Calculated properties

[r2SCAN+rVV10] BiSbTe3 [R3m, rhombohedral] (remark: without LO-TO splitting): highest zone-center phonon frequency = 164 cm⁻¹ [observed: BiSbTe3 (alloy, R-3m): highest zone-centre phonon 155.5 cm⁻¹ (Raman)]
[DFT (PBEsol)] SrMgAg5 [I-4m2] (remark: without LO-TO splitting): highest zone-center phonon frequency = 270 cm⁻¹
[DFT (PBEsol)] Zn2HgS3 [R3m, rhombohedral] (remark: without LO-TO splitting): highest zone-center phonon frequency = 336 cm⁻¹
[DFT (PBEsol)] AlAuPdHf [F-43m, cubic] (remark: without LO-TO splitting): highest zone-center phonon frequency = 219 cm⁻¹
[r2SCAN meta-GGA] damiaoite (In2Pt), +3% [110]/[001] shear strain (remark: without LO-TO splitting): highest zone-center phonon frequency = 140 cm⁻¹
[PBE0+SOC] MgIn2SnAs4 [I-42m], at 2 GPa (remark: without LO-TO splitting): highest zone-center phonon frequency = 306 cm⁻¹
[r2SCAN meta-GGA] InNi2Y2 [Immm, orthorhombic] (remark: without LO-TO splitting): highest zone-center phonon frequency = 205 cm⁻¹
[MACE-MPA-0 (machine-learned potential)] Ba2Bi3 [Immm], -2% biaxial strain in the (001) plane (remark: without LO-TO splitting): highest zone-center phonon frequency = 98 cm⁻¹
[SevenNet-l3i5 (machine-learned potential)] TaMo2Si3 [Amm2, orthorhombic] (remark: without LO-TO splitting): highest zone-center phonon frequency = 339 cm⁻¹
[r2SCAN meta-GGA] lead diselenide (PbSe2) [Pa-3, cubic] (remark: without LO-TO splitting): highest zone-center phonon frequency = 270 cm⁻¹
[r2SCAN+U] Fe3YBa2O8 [P4/mmm, tetragonal] (remark: without LO-TO splitting): highest zone-center phonon frequency = 684 cm⁻¹
[r2SCAN+rVV10] Li2Sn(OH)6·2H2O [P21/c, monoclinic] (remark: without LO-TO splitting): highest zone-center phonon frequency = 3543 cm⁻¹
[DFT (PBEsol)] In8Mg [I4/mmm, tetragonal] (remark: without LO-TO splitting): highest zone-center phonon frequency = 156 cm⁻¹
[MACE-MPA-0 (machine-learned potential)] BaSi2 [P4332], +2% biaxial strain in the (111) plane, other dimensions held (remark: without LO-TO splitting): highest zone-center phonon frequency = 278 cm⁻¹ [observed: BaSi2 (orthorhombic, Pnma): highest zone-centre phonon 486 cm⁻¹ (film, Raman microscopy)]
[DFT (PBEsol)] GeSi3 [Cmcm, orthorhombic] (remark: without LO-TO splitting): highest zone-center phonon frequency = 486 cm⁻¹ [observed: Si0.75Ge0.25 (diamond-type random alloy, Fd-3m): highest zone-centre phonon 502 cm⁻¹ (film, 300 K, Raman scattering)]
[PET-OMat-S (machine-learned potential)] Ca4N2HI [R-3m, rhombohedral] (remark: without LO-TO splitting): highest zone-center phonon frequency = 756 cm⁻¹
[r2SCAN meta-GGA] zinc blende indium nitride, +2.4% (001) biaxial strain (remark: without LO-TO splitting): highest zone-center phonon frequency = 454 cm⁻¹ [observed: InN (F-43m): highest zone-centre phonon 457 cm⁻¹ (film, Raman scattering)]
[r2SCAN meta-GGA] MgBeSi2As4 [I-4] (remark: without LO-TO splitting): highest zone-center phonon frequency = 476 cm⁻¹
[HSE06 hybrid DFT] InTe [Fm-3m], -1.2% biaxial strain in the (111) plane (remark: without LO-TO splitting): highest zone-center phonon frequency = 83 cm⁻¹
[MACE-MPA-0 (machine-learned potential)] SnZn2Au8 [C2/m, monoclinic] (remark: without LO-TO splitting): highest zone-center phonon frequency = 150 cm⁻¹
[MACE-MPA-0 (machine-learned potential)] Cr5Ti [C2/m, monoclinic] (remark: without LO-TO splitting): highest zone-center phonon frequency = 290 cm⁻¹
[r2SCAN meta-GGA] MoTiY2O8 [I-4, tetragonal] (remark: without LO-TO splitting): highest zone-center phonon frequency = 882 cm⁻¹
[DFT (PBEsol)] Zn2AlSrSi2 [P-3m1, trigonal] (remark: without LO-TO splitting): highest zone-center phonon frequency = 270 cm⁻¹
[r2SCAN meta-GGA] Ga4NSb3 [Pmm2, orthorhombic] (remark: without LO-TO splitting): highest zone-center phonon frequency = 541 cm⁻¹
[SevenNet-l3i5 (machine-learned potential)] Sn4CuCo2Ni [C2/m, monoclinic] (remark: without LO-TO splitting): highest zone-center phonon frequency = 237 cm⁻¹
[DFT (PBEsol)] TiZrSr2O6 [C2/m, monoclinic] (remark: without LO-TO splitting): highest zone-center phonon frequency = 805 cm⁻¹
[rVV10] SnHfS4 [P3m1, trigonal] (remark: without LO-TO splitting): highest zone-center phonon frequency = 334 cm⁻¹
[DFT (PBEsol)] Sr5Si4 [C2/m, monoclinic] (remark: without LO-TO splitting): highest zone-center phonon frequency = 348 cm⁻¹
[r2SCAN meta-GGA] AlMnMgS4 [Imma, orthorhombic] (remark: without LO-TO splitting): highest zone-center phonon frequency = 398 cm⁻¹
[DFT (PBEsol)] InAl2P2As [P3m1], +1.5% biaxial strain in the (10-10) plane (remark: without LO-TO splitting): highest zone-center phonon frequency = 405 cm⁻¹
[r2SCAN+U] tavorite LiFe(SO4)F [P-1] (remark: without LO-TO splitting): highest zone-center phonon frequency = 1186 cm⁻¹
[DFT (PBEsol)] IrKCs2O6 [Fm-3m, cubic] (remark: without LO-TO splitting): highest zone-center phonon frequency = 777 cm⁻¹